## HfTiBe2 (Fm-3m)
DFT (r2SCAN) results
density: 7.30 g/cm³
energy above competing phases: 65 meV/atom
states at Fermi level: 0.25 per eV per atom

## BaCaFe4O7 (Cc)
r²SCAN+U results
volume: 14 Å³ per atom

## SnSi4Ge5 (I-4)
GFN1-xTB (tight binding) results
bulk modulus: 76 GPa

## ordered AlP0.5As0.5 (R3m)
DFT-PBE results
static dielectric constant: 11

## Sn2MgO3 (C2/m), ultrathin sheet, 1-layer
PBE+D3(BJ) results
cleavage energy: 0.4 J/m²

## ThCr2Si2-type KNi2Se2 (I4/mmm)
DFT (r2SCAN) results
volume: 20 Å³ per atom
experiment: volume = 20.49 Å³/atom (300 K, diffraction)

## Zn2SSe (P3m1), -0.8% biaxial strain in the (0001) plane
SevenNet-0 (machine-learned potential) results
remark: without LO-TO splitting
highest zone-center phonon frequency: 263 cm⁻¹

## Sb2O3 (Iba2)
DFT (r2SCAN) results
net magnetic moment: 0.0 μB per atom

## RbSeO2F (Ama2)
G0W0@r²SCAN results
least direct gap by G0W0 from r2SCAN: 7.00 eV
excess of the least direct gap over the band gap by G0W0 from r2SCAN: 0.03 eV

## Cs2Te5 (Cmcm)
hybrid DFT (HSE06) results
formation energy: -0.6 eV per atom

## AlScCO (P63mc)
r²SCAN+rVV10 results
net magnetic moment: 0.0 μB per atom

## Ti2LiN3 (C2/m)
DFT (r2SCAN) results
density: 4.29 g/cm³
energy above competing phases: 19 meV/atom
cohesive energy: 5.81 eV/atom
states at Fermi level: 0.01 per eV per atom